DFT results

- Zn2AuRhBa4 (space group P-6m2): r2SCAN+rVV10 volume 38 A^3/atom
- In5AgSc2 (space group Pbam): DFT-r2SCAN ρλ product along the least favorable axis 21.0 ×10⁻¹⁶ Ω m²
- GaIr3Y3 (space group Cmcm): DFT-r2SCAN DOS at the Fermi level (SOC included) 0.51 per eV per atom
- Rh2SrB2N(112) slab (space group I4/mmm), B termination above SrRh2N: DFT-r2SCAN work function 3.6 eV
- Ga5N4Sb (space group R3m): PET-MAD-S 1.6 (machine-learned potential) lowest optical phonon frequency at Γ (imaginary shown as negative) 37.93 cm^-1
- HgCdBeTe3 (space group Cm): DFT-r2SCAN transverse elastic wave velocity in the polycrystal 1.750 km s⁻¹, θD^el 186.4 K
- vacancy-ordered double perovskite cesium hafnium iodide(111) slab, CsI3 termination above Hf, from the bulk band edges: DFT-HSE06 surface ionization potential 6.1 eV
- wurtzite gallium arsenide (space group P63mc), Se-on-As substitution (SeAs), optimal growth conditions for forming the defect: r2SCAN with HSE06 band edges midgap formation energy 0.51 eV
- LiMnGe2O6 (space group C2/c): r2SCAN+U electron effective mass mn* (density of states) 2.2 m_e, effective DOS Nc (T = 300 K) 8.3e+19 cm⁻³, E(next same-spin CB) − E(lowest CB) 1.55 eV, hole effective mass mp* 6.3 m_e, hole density-of-states effective mass 8.4 m_e, valence-band effective DOS at room temperature 6.1e+20 cm⁻³
- GdCrBr6 (space group C2): r2SCAN+U+rVV10 theoretical band gap 2.1 eV
- Fe2HgBr6Cl2 (space group P-3): r2SCAN+U+rVV10 electron effective mass mn* (density of states) 5.0 m_e, effective DOS Nc (T = 300 K) 2.8e+20 cm⁻³, E(next same-spin CB) − E(lowest CB) 0.12 eV, hole effective mass mp* 3.5 m_e, hole density-of-states effective mass 4.2 m_e, valence-band effective DOS at room temperature 2.1e+20 cm⁻³
- perovskite neodymium scandate: DFT-HSE06 (remark: 4f levels left out) theoretical band gap 6.2 eV; vs lab value: NdScO3 (Pnma): optical gap = 5.52 eV (extrapolated as a direct edge, at an unstated temperature, by spectroscopic ellipsometry, on a film)